{"compound": "Cl₂EuI₄Sr₂", "space_group": "C2/c", "method": "PBE", "theoretical direct band gap [eV]": 1.34}
{"compound": "AlBe₂CuSe₄", "space_group": "I-42m", "method": "HSE06", "theoretical direct band gap [eV]": 3.11, "ρ_calc [g/cm3]": 4.54, "decomposition energy (negative if stable) [meV per atom]": 30}
{"compound": "BN₂Na₂Rb", "space_group": "Immm", "method": "HSE06", "theoretical direct band gap [eV]": 3.08}
{"compound": "RbCuI2", "space_group": "I-4m2", "method": "HSE06", "theoretical direct band gap [eV]": 3.15}
{"compound": "Br₆KLuRb₂", "space_group": "P2₁/c", "method": "HSE06", "theoretical direct band gap [eV]": 5.59}
{"compound": "Tl2HfI6", "space_group": "Fm-3m", "method": "HSEsol", "theoretical direct band gap [eV]": 2.62, "theoretical band gap with SOC [eV]": 2.38, "ρ_calc [g/cm3]": 6.35, "decomposition energy (negative if stable) [meV per atom]": 55}
{"compound": "BCu₂GaSe₄", "space_group": "I-4", "method": "HSE06", "theoretical direct band gap [eV]": 2.12, "ρ_calc [g/cm3]": 5.57}
{"compound": "CrF₆Sn", "space_group": "I4/mmm", "method": "r2SCAN+U", "theoretical direct band gap [eV]": 0.74}
{"compound": "Ag₂I₄Zn", "space_group": "I-4", "method": "HSE06", "theoretical direct band gap [eV]": 3.16}
{"compound": "H₆LaLiSr", "space_group": "F-43m", "method": "r2SCAN", "theoretical direct band gap [eV]": 2.08}
{"compound": "BaNaP", "space_group": "P-62m", "method": "HSE06", "theoretical direct band gap [eV]": 1.55, "ρ_calc [g/cm3]": 3.74, "decomposition energy (negative if stable) [meV per atom]": -76}
{"compound": "AsCs₂GeSb", "space_group": "C2/m", "method": "HSE06", "theoretical direct band gap [eV]": 1.46}
{"compound": "AlAsO₃", "space_group": "P-31m", "method": "r2SCAN+D4", "theoretical direct band gap [eV]": 5.14}
{"compound": "BeMgO₂", "space_group": "I-42d", "method": "PBE0", "theoretical direct band gap [eV]": 7.27, "ρ_calc [g/cm3]": 3.01, "decomposition energy (negative if stable) [meV per atom]": 142}
{"compound": "Fr₂MgSnTe₄", "space_group": "Fddd", "method": "HSE06", "theoretical direct band gap [eV]": 1.99}
{"compound": "LaWN3", "space_group": "C2/m", "measured": "LaWN3 (R3c): smallest direct gap 2.2 eV (powder)", "method": "HSE06", "theoretical direct band gap [eV]": 2.82}